DFT results

1. half-Heusler VCoSn [F-43m]: PBEsol lowest optical phonon frequency at Γ (imaginary shown as negative) 228.5 cm⁻¹, linear CTE α_avg (300 K) 7.942 10⁻⁶/K, average Grüneisen parameter at room temperature 1.640, isobaric heat capacity at room temperature 69.09 J/(mol K), S(298.15 K) 84.78 J/(mol K), optical birefringence (extraordinary minus ordinary) 0.000
2. GeSi₃O₈ [Pmmm]: PET-OMAD-S (machine-learned potential) lowest optical phonon frequency at Γ (imaginary shown as negative) 175.8 cm⁻¹, linear CTE α_avg (300 K) 4.425 10⁻⁶/K, average Grüneisen parameter at room temperature 1.150, isobaric heat capacity at room temperature 181.9 J/(mol K), S(298.15 K) 121.0 J/(mol K)
3. PtTa₃ [Pm3̄n]: r2SCAN lowest optical phonon frequency at Γ (imaginary shown as negative) 63.01 cm⁻¹, linear CTE α_avg (300 K) 5.790 10⁻⁶/K, average Grüneisen parameter at room temperature 1.754, isobaric heat capacity at room temperature 100.20 J/(mol K), S(298.15 K) 160.72 J/(mol K)
4. SnPtSc [F4̄3m]: PBEsol lowest optical phonon frequency at Γ (imaginary shown as negative) 139.8 cm⁻¹, linear CTE α_avg (300 K) 9.115 10⁻⁶/K, average Grüneisen parameter at room temperature 1.714, isobaric heat capacity at room temperature 74.37 J/(mol K), S(298.15 K) 112.50 J/(mol K)
5. WCaO₄ [P2/c]: r2SCAN lowest optical phonon frequency at Γ (imaginary shown as negative) 83.07 cm⁻¹, linear CTE α_avg (300 K) 11.25 10⁻⁶/K, average Grüneisen parameter at room temperature 0.941, isobaric heat capacity at room temperature 112.74 J/(mol K), S(298.15 K) 118.92 J/(mol K); vs measured: WCaO4 (I41/a): standard entropy 126.4 J/(mol K) (298.15 K, evaluated compilation); WCaO4 (scheelite, I41/a): linear thermal expansion coefficient 14.1 10⁻⁶/K (polycrystal, 298 to 1123 K, dilatometry); WCaO4 (tetragonal, I41/a): Grüneisen parameter 1.248 (293 K, Hill average of measured adiabatic single-crystal elastic constants), heat capacity 110 J/(mol K)
6. Au2O3 [Fdd2]: r2SCAN lowest optical phonon frequency at Γ (imaginary shown as negative) 90.32 cm⁻¹, linear CTE α_avg (300 K) 5.420 10⁻⁶/K, average Grüneisen parameter at room temperature 0.630, isobaric heat capacity at room temperature 95.40 J/(mol K), S(298.15 K) 107.25 J/(mol K); vs measured: heat capacity 114.01 J/(mol K) (298 K), standard entropy 125.5 J/(mol K) (298 K)
7. WNi2 [P6/mmm]: PET-OMAD-S (machine-learned potential) lowest optical phonon frequency at Γ (imaginary shown as negative) 114.7 cm⁻¹, linear CTE α_avg (300 K) 6.270 10⁻⁶/K, α_⊥c(300 K) 5.986 10⁻⁶/K, linear expansion coefficient α_∥c at room temperature 6.837 10⁻⁶/K, average Grüneisen parameter at room temperature 1.554, isobaric heat capacity at room temperature 69.75 J/(mol K)
8. CaBa₂Se₃ [P3̄m1]: r2SCAN lowest optical phonon frequency at Γ (imaginary shown as negative) 63.01 cm⁻¹, linear CTE α_avg (300 K) 13.93 10⁻⁶/K, α_⊥c(300 K) 14.15 10⁻⁶/K, linear expansion coefficient α_∥c at room temperature 13.51 10⁻⁶/K, average Grüneisen parameter at room temperature 1.445, isobaric heat capacity at room temperature 148.44 J/(mol K)
9. GeSiC₂ [R3m]: r2SCAN lowest optical phonon frequency at Γ (imaginary shown as negative) 215.8 cm⁻¹, linear CTE α_avg (300 K) 2.939 10⁻⁶/K, α_⊥c(300 K) 2.945 10⁻⁶/K, linear expansion coefficient α_∥c at room temperature 2.928 10⁻⁶/K, average Grüneisen parameter at room temperature 0.827, isobaric heat capacity at room temperature 59.44 J/(mol K)
10. Ag₂HgSiS₄ [I4̄2m]: PET-OMAD-S (machine-learned potential) lowest optical phonon frequency at Γ (imaginary shown as negative) 34.04 cm⁻¹, linear CTE α_avg (300 K) 3.217 10⁻⁶/K, average Grüneisen parameter at room temperature 0.366, isobaric heat capacity at room temperature 179.76 J/(mol K), S(298.15 K) 288.80 J/(mol K)
11. Ga₅P₂As₂Sb [I4̄m2]: PBEsol lowest optical phonon frequency at Γ (imaginary shown as negative) 47.17 cm⁻¹, linear CTE α_avg (300 K) 4.972 10⁻⁶/K, average Grüneisen parameter at room temperature 0.627, isobaric heat capacity at room temperature 229.4 J/(mol K), S(298.15 K) 324.0 J/(mol K)
12. Al₂TaHf [Cmmm]: PET-OMAD-S (machine-learned potential) lowest optical phonon frequency at Γ (imaginary shown as negative) 62.96 cm⁻¹, linear CTE α_avg (300 K) 8.781 10⁻⁶/K, average Grüneisen parameter at room temperature 1.560, isobaric heat capacity at room temperature 92.84 J/(mol K), S(298.15 K) 122.00 J/(mol K)
13. TaAl [P21/m]: r2SCAN lowest optical phonon frequency at Γ (imaginary shown as negative) 121.2 cm⁻¹, linear CTE α_avg (300 K) 6.899 10⁻⁶/K, average Grüneisen parameter at room temperature 1.482, isobaric heat capacity at room temperature 46.22 J/(mol K), S(298.15 K) 57.72 J/(mol K); vs measured: TaAl (phase not stated): linear thermal expansion coefficient 11.43 10⁻⁶/K
14. SnHf₂GeO₈ [Cmmm]: PET-OMAD-S (machine-learned potential) lowest optical phonon frequency at Γ (imaginary shown as negative) 79.31 cm⁻¹, linear CTE α_avg (300 K) 4.048 10⁻⁶/K, average Grüneisen parameter at room temperature 0.927, isobaric heat capacity at room temperature 228.6 J/(mol K), S(298.15 K) 224.4 J/(mol K)
15. Al₂InScN₄ [I4̄]: PBEsol lowest optical phonon frequency at Γ (imaginary shown as negative) 185.1 cm⁻¹, mean electronic dielectric constant ε_∞ 6.009, linear CTE α_avg (300 K) 3.249 10⁻⁶/K, average Grüneisen parameter at room temperature 0.711, isobaric heat capacity at room temperature 138.96 J/(mol K), S(298.15 K) 119.52 J/(mol K)
16. NbTiC₂ [P6̄m2]: PET-OMAD-S (machine-learned potential) lowest optical phonon frequency at Γ (imaginary shown as negative) 248.1 cm⁻¹, linear CTE α_avg (300 K) 4.050 10⁻⁶/K, α_⊥c(300 K) 3.559 10⁻⁶/K, linear expansion coefficient α_∥c at room temperature 5.031 10⁻⁶/K, average Grüneisen parameter at room temperature 1.076, isobaric heat capacity at room temperature 71.80 J/(mol K)
17. Al₂CaC₂ [P3̄m1]: PET-OMAD-S (machine-learned potential) lowest optical phonon frequency at Γ (imaginary shown as negative) 198.0 cm⁻¹, linear CTE α_avg (300 K) 7.873 10⁻⁶/K, α_⊥c(300 K) 5.330 10⁻⁶/K, linear expansion coefficient α_∥c at room temperature 12.96 10⁻⁶/K, average Grüneisen parameter at room temperature 1.233, isobaric heat capacity at room temperature 92.50 J/(mol K)
18. AlB2N2P [I-4m2]: PET-OMAD-S (machine-learned potential) lowest optical phonon frequency at Γ (imaginary shown as negative) 292.7 cm⁻¹, linear CTE α_avg (300 K) 4.582 10⁻⁶/K, α_⊥c(300 K) 4.247 10⁻⁶/K, linear expansion coefficient α_∥c at room temperature 5.253 10⁻⁶/K, average Grüneisen parameter at room temperature 1.083, isobaric heat capacity at room temperature 87.84 J/(mol K)
19. Al₂RuHf [F4̄3m]: PBEsol lowest optical phonon frequency at Γ (imaginary shown as negative) 151.3 cm⁻¹, linear CTE α_avg (300 K) 9.955 10⁻⁶/K, average Grüneisen parameter at room temperature 2.038, isobaric heat capacity at room temperature 92.08 J/(mol K), S(298.15 K) 115.76 J/(mol K)
20. Mg₂BaAs₂ [I4/mmm]: PET-OMAD-S (machine-learned potential) lowest optical phonon frequency at Γ (imaginary shown as negative) 59.06 cm⁻¹, linear CTE α_avg (300 K) 13.58 10⁻⁶/K, α_⊥c(300 K) 11.73 10⁻⁶/K, linear expansion coefficient α_∥c at room temperature 17.29 10⁻⁶/K, average Grüneisen parameter at room temperature 1.081, isobaric heat capacity at room temperature 118.65 J/(mol K)
21. AuNb [Cmme]: PBEsol lowest optical phonon frequency at Γ (imaginary shown as negative) 43.19 cm⁻¹, linear CTE α_avg (300 K) 9.532 10⁻⁶/K, average Grüneisen parameter at room temperature 2.241, isobaric heat capacity at room temperature 49.68 J/(mol K), S(298.15 K) 77.56 J/(mol K)
22. SnSi₃O₈ [Cmmm]: r2SCAN lowest optical phonon frequency at Γ (imaginary shown as negative) 191.4 cm⁻¹, linear CTE α_avg (300 K) 4.734 10⁻⁶/K, average Grüneisen parameter at room temperature 1.347, isobaric heat capacity at room temperature 184.7 J/(mol K), S(298.15 K) 127.2 J/(mol K)
23. NiAs-type ScTe: PBEsol lowest optical phonon frequency at Γ (imaginary shown as negative) 119.9 cm⁻¹, linear CTE α_avg (300 K) 12.02 10⁻⁶/K, α_⊥c(300 K) 12.48 10⁻⁶/K, linear expansion coefficient α_∥c at room temperature 11.09 10⁻⁶/K, average Grüneisen parameter at room temperature 1.514, isobaric heat capacity at room temperature 49.48 J/(mol K)
24. Al4AsSb3 [P-4m2]: PET-OMAD-S (machine-learned potential) lowest optical phonon frequency at Γ (imaginary shown as negative) 58.49 cm⁻¹, linear CTE α_avg (300 K) 2.423 10⁻⁶/K, average Grüneisen parameter at room temperature 0.290, isobaric heat capacity at room temperature 181.44 J/(mol K), S(298.15 K) 256.40 J/(mol K)